Simulation summary

ordered Sc3AsSe0.5S0.5 (Pm) by r²SCAN => theoretical band-gap energy 0.00 eV
Tutton salt Cs2Cu(SO4)2·6H2O by HSE => theoretical band-gap energy 4.58 eV
Pd2Au3Bi2 (P-1) by r²SCAN => theoretical band-gap energy 0.00 eV
AgGaO2 (Pna21), +1% equibiaxial strain in (100) by GGA-PBEsol => theoretical band-gap energy 0.21 eV; vs experiment: unstrained AgGaO2 (β, cristobalite structure, Pna21): band gap = 2.18 eV
SiS2 (P42/nmc) by r²SCAN => theoretical band-gap energy 2.37 eV
GeSe2 (I-42d) by G0W0 with spin-orbit coupling => theoretical band-gap energy 3.01 eV; vs experiment: GeSe2 (amorphous): optical gap = 2.2 eV (optical absorption)
CuNbO3 (R-3) by evGW0@r²SCAN => theoretical band-gap energy 1.88 eV; vs experiment: CuNbO3 (C2/m): band gap = 1.89 eV (powder, diffuse reflectance)
ZnP2I (P21/c) by r²SCAN => theoretical band-gap energy 1.67 eV
ScF3 (Pm-3m) by r²SCAN => theoretical band-gap energy 6.98 eV
NaAg(BF4)2 (R-3) by HSE => theoretical band-gap energy 6.14 eV
KPbPO4 (Pnma) by r²SCAN => theoretical band-gap energy 4.52 eV
HgAlF5 (Immm) by r²SCAN => theoretical band-gap energy 3.48 eV
GeS2 (I-42d) by GGA-PBEsol => theoretical band-gap energy 2.37 eV; vs experiment: GeS2 (amorphous): optical gap = 3.2 eV (298 K, approximate)
AlPS3Se (P1), -0.8% equibiaxial strain in (001) by PBEsol0 => theoretical band-gap energy 3.70 eV
CuGe12Si16P3 (P1) by HSE => theoretical band-gap energy 0.59 eV
Li4CuSi (P4/mmm), on the lattice of Au4CuSi by HSE => theoretical band-gap energy 0.00 eV